We ran DFT (r2SCAN) on cubic TiCrRh$_2$ [Fm$\bar{3}$m, no. 225] and found that its volume is 14.4 Å³ per atom. When tetragonal Ga$_3$NP$_2$ [I$\bar{4}$m2, no. 119] (biaxial ε$_∥$ = -0.75%, (001) plane) is calculated with DFT (PBEsol), the volume is 16.7 Å³ per atom. We ran DFT (r2SCAN) on orthorhombic NaSrAgC$_4$ [Cmcm, no. 63] and found that its volume is 19.9 Å³ per atom. When Sr3Cu2S2F4 [R-3m] is calculated with DFT (r2SCAN), the volume is 17.3 Å³ per atom. We ran r2SCAN+rVV10 on orthorhombic Rb$_2$AgP [Cmcm, no. 63] and found that its volume is 30.4 Å³ per atom. We ran DFT (r2SCAN) on tetragonal Cs$_2$BaTa$_2$O$_7$ [I4/mmm, no. 139] and found that its volume is 16.6 Å³ per atom. We ran GFN1-xTB (tight binding) on aluminum arsenide (biaxial ε$_∥$ = -1%, (111) plane) and found that its volume is 21.4 Å³ per atom. Experimentally, unstrained AlAs (F-43m) has a volume of 22.67 Å³/atom (diffraction). We ran DFT (PBE) on tetragonal chromium diselenide [I$\bar{4}$2d, no. 122] and found that its volume is 27.7 Å³ per atom. We ran DFT (PBEsol) on MgLi2In [Fm-3m] and found that its volume is 18.2 Å³ per atom. We ran r2SCAN+D4 on rhombohedral La$_2$TeI$_2$ [R$\bar{3}$m, no. 166] and found that its volume is 39.3 Å³ per atom. We ran hybrid DFT (HSE06) on trigonal InTiO$_3$ [P$\bar{3}$1m, no. 162] and found that its volume is 15.5 Å³ per atom. We ran DFT (r2SCAN) on Ag3PO4 [C2] and found that its volume is 13.9 Å³ per atom. As measured, Ag3PO4 (P-43n) has a volume of 13.68 Å³/atom (diffraction). We ran revPBE on cubic Ir$_3$Pd [Pm$\bar{3}$m, no. 221] and found that its volume is 14.8 Å³ per atom. When FeB-type lanthanum monosilicide [Pnma, no. 62] is calculated with DFT-LDA, the volume is 24.6 Å³ per atom. Experiment gives LaSi (Pnma) a volume of 25.16 Å³/atom (diffraction). When hexagonal WRhB$_3$ [P6$_3$mc, no. 186] is calculated with DFT (r2SCAN), the volume is 9.9 Å³ per atom. We ran GFN1-xTB (tight binding) on tetragonal GaAlP$_2$ [P$\bar{4}$m2, no. 115] (biaxial ε$_∥$ = +2%, (001) plane) and found that its volume is 22.3 Å³ per atom. We ran DFT (r2SCAN) on orthorhombic W$_2$ReOs$_4$BeB$_2$ [Cmc2$_1$, no. 36] and found that its volume is 12.2 Å³ per atom. When cubic NaIn [Fd$\bar{3}$m, no. 227] (biaxial ε$_∥$ = -1.2%, (001) plane) is calculated with DFT (r2SCAN), the volume is 24.3 Å³ per atom. When unstrained NaIn (Fd-3m) is measured, the volume is 24.63 Å³/atom (diffraction). When B3N2P [I-4m2] (-2% biaxial strain in the (100) plane) is calculated with MACE-MPA-0+D3(BJ) (machine-learned potential), the volume is 7.3 Å³ per atom. We ran DFT (r2SCAN) on monoclinic Li$_8$Zr$_5$S$_{14}$ [C2/m, no. 12] and found that its volume is 18.5 Å³ per atom. We ran SevenNet-l3i5 (machine-learned potential) on trigonal ScAlN$_2$ [P3m1, no. 156] and found that its volume is 12.6 Å³ per atom. We ran DFT (r2SCAN) on hexagonal La$_7$Ni$_3$ [P6$_3$mc, no. 186] and found that its volume is 28.4 Å³ per atom. Experiment gives it a volume of 28.83 Å³/atom (diffraction). When rhombohedral Bi$_2$CdTcO$_6$ [R3, no. 146] is calculated with vdW-DF3-opt2, the volume is 13.9 Å³ per atom. When monoclinic Ba$_2$AsPBr$_2$ [Pc, no. 7] (4:4 superlattice) is calculated with DFT (PBEsol), the volume is 32.3 Å³ per atom.